Formula, Symmetry, System, Functional, Remark, Result, expt.
Ti2WTa, Fm-3m, -, GGA-PBE, -, density of states within about 0.2 eV of the Fermi level 1.763 states/eV per atom; mean Fermi velocity 4.044 10⁵ m/s, -
CdAgLi2, -, "(110)-oriented slab, ca. 9 Å thick, outermost silver exchanged for mercury", r²SCAN, -, density of states within about 0.2 eV of the Fermi level 0.396 states/eV per atom, -
YP6, Pm-3m, -, GGA-PBE, doubtful, density of states within about 0.2 eV of the Fermi level 0.700 states/eV per atom, -
Ta2NbC3, I4/mmm, -, GGA-PBE, -, density of states within about 0.2 eV of the Fermi level 0.287 states/eV per atom, -
In2Cu, I4/mcm, constrained to the AgIn2 lattice, PW91, -, density of states within about 0.2 eV of the Fermi level 0.404 states/eV per atom, -
Ti2In, I4/mmm, -, LAK, -, density of states within about 0.2 eV of the Fermi level 0.982 states/eV per atom; mean Fermi velocity 2.814 10⁵ m/s, -
zinc-blende iron mononitride, -, -, GGA-PBEsol, -, density of states within about 0.2 eV of the Fermi level 0.643 states/eV per atom; mean Fermi velocity 3.715 10⁵ m/s, -
W7Ti, Im-3m, -, r²SCAN, doubtful, density of states within about 0.2 eV of the Fermi level 0.361 states/eV per atom, -
In2Au, Fm-3m, -1% uniaxial deformation along [110], PBEsol+D3(BJ), -, density of states within about 0.2 eV of the Fermi level 0.347 states/eV per atom; mean Fermi velocity 11.39 10⁵ m/s, -
TiHfCN, P4/mmm, -, GGA-PBE, -, "density of states within about 0.2 eV of the Fermi level 0.294 states/eV per atom; mean Fermi velocity 6.665 10⁵ m/s; Drude plasma energy (mean over directions) 5.790 eV; Drude plasma energy (in the basal plane) 5.738 eV; Drude plasma energy (along c) 5.893 eV; resistivity times mean free path, ρλ (mean over directions) 10.41 10⁻¹⁶ Ω m²", -
AlIn, Fd-3m, -, RPBE+SOC, -, density of states within about 0.2 eV of the Fermi level 0.474 states/eV per atom, -
SnGe, F-43m, -1.6% biaxial strain in the (001) plane, r²SCAN, -, "density of states within about 0.2 eV of the Fermi level 0.013 states/eV per atom; energy relative to the unstrained cell 4.802 meV/atom; mean in-plane stress, positive in tension -1.633 GPa", -
GaCBr, -, 2D sheet, PBE+D3(BJ)+SOC, doubtful, density of states within about 0.2 eV of the Fermi level 0.135 states/eV per atom, -
bcc niobium metal, -, -, r²SCAN, -, "density of states within about 0.2 eV of the Fermi level 1.448 states/eV per atom; mean Fermi velocity 5.856 10⁵ m/s; Drude plasma energy (mean over directions) 9.285 eV; resistivity times mean free path, ρλ (mean over directions) 3.958 10⁻¹⁶ Ω m²", "plasma energy = 7.21 eV (from infrared Drude fit, optical), product of resistivity and mean free path = 3.72 10⁻¹⁶ Ω m² (the material constant of Mayadas et al.)"
Ti, Fm-3m, -0.8% biaxial strain in the (111) plane, optB86b-vdW, -, "density of states within about 0.2 eV of the Fermi level 1.664 states/eV per atom; mean Fermi velocity 3.548 10⁵ m/s; Drude plasma energy (mean over directions) 6.050 eV; Drude plasma energy (in the basal plane) 6.036 eV; Drude plasma energy (along c) 6.077 eV; resistivity times mean free path, ρλ (mean over directions) 5.221 10⁻¹⁶ Ω m²", unstrained Ti (P63/mmc): plasma energy = 2.52 eV (Drude fit by eye to infrared optical constants)
Ag2LiGe, Fm-3m, -, LDA, -, density of states within about 0.2 eV of the Fermi level 0.237 states/eV per atom; mean Fermi velocity 10.58 10⁵ m/s, -
AlCo2Mo, P4/mmm, -, LDA, -, density of states within about 0.2 eV of the Fermi level 0.450 states/eV per atom; mean Fermi velocity 4.029 10⁵ m/s, -
1T-titanium(IV) telluride, P-3m1, "2D sheet, 5-layer-thick film", r2SCAN+D3(BJ), -, density of states within about 0.2 eV of the Fermi level 0.412 states/eV per atom, -
AgCo2W, P4/mmm, -, GGA-PBEsol, -, density of states within about 0.2 eV of the Fermi level 1.321 states/eV per atom; mean Fermi velocity 2.085 10⁵ m/s; shear modulus (Hill average) 61.51 GPa; Young's modulus (Hill average) 170.6 GPa; elastic constant C11 350.1 GPa; elastic constant C12 154.1 GPa, -
CuAl, P-6m2, -, GGA-PBE, -, "density of states within about 0.2 eV of the Fermi level 0.240 states/eV per atom; mean Fermi velocity 8.674 10⁵ m/s; Drude plasma energy (mean over directions) 6.382 eV; Drude plasma energy (in the basal plane) 6.356 eV; Drude plasma energy (along c) 6.432 eV; resistivity times mean free path, ρλ (mean over directions) 12.25 10⁻¹⁶ Ω m²", -
CuPtMo2, P4mm, -, WC, -, density of states within about 0.2 eV of the Fermi level 0.749 states/eV per atom; mean Fermi velocity 2.760 10⁵ m/s, -
TiAl, I41/amd, -, RPBE, -, density of states within about 0.2 eV of the Fermi level 0.556 states/eV per atom; mean Fermi velocity 3.044 10⁵ m/s, -
ZnGeAs2 (zinc germanium diarsenide), R3m, sheared by +5.4% between the [1-100] and [0001] axes, GGA-PBEsol, "doubtful: the k-mesh, or the interpolation on it, may be too coarse", density of states within about 0.2 eV of the Fermi level 0.158 states/eV per atom; mean Fermi velocity 4.778 10⁵ m/s, -
white tin (elemental tin), -, (001)-plane biaxial strain: -1.6%, revPBE, -, density of states within about 0.2 eV of the Fermi level 0.439 states/eV per atom; mean Fermi velocity 13.22 10⁵ m/s, -
rock-salt hafnium monocarbide, Fm-3m, at a pressure of 16 GPa, LDA, -, "density of states within about 0.2 eV of the Fermi level 0.140 states/eV per atom; Drude plasma energy (mean over directions) 3.542 eV; resistivity times mean free path, ρλ (mean over directions) 28.16 10⁻¹⁶ Ω m²", -
Sc2PC2, I4/mmm, -, AM05, -, density of states within about 0.2 eV of the Fermi level 0.289 states/eV per atom, -
Ag2BaAs2, I4/mmm, constrained to the BaPd2As2 lattice, optB86b-vdW, -, density of states within about 0.2 eV of the Fermi level 0.328 states/eV per atom, -
W2Nb, I4/mmm, -, rev-vdW-DF2, -, density of states within about 0.2 eV of the Fermi level 0.404 states/eV per atom; mean Fermi velocity 8.193 10⁵ m/s, -
Nb4TiC2N3, R-3m, at a pressure of 5 GPa, r²SCAN, -, density of states within about 0.2 eV of the Fermi level 0.375 states/eV per atom, -
IrCu2Nb, P4/mmm, constrained to the NbRu2Ir lattice, LDA, -, density of states within about 0.2 eV of the Fermi level 0.961 states/eV per atom; mean Fermi velocity 3.284 10⁵ m/s, -
TaSiC2, P-4m2, -, GGA-PBEsol, -, density of states within about 0.2 eV of the Fermi level 0.240 states/eV per atom; shear modulus (Hill average) 78.54 GPa; Young's modulus (Hill average) 210.3 GPa; elastic constant C11 395.0 GPa; elastic constant C12 95.52 GPa; elastic constant C13 160.4 GPa, -
Co2YSi2, I4/mmm, -, r2SCAN+rVV10, -, density of states within about 0.2 eV of the Fermi level 0.458 states/eV per atom, -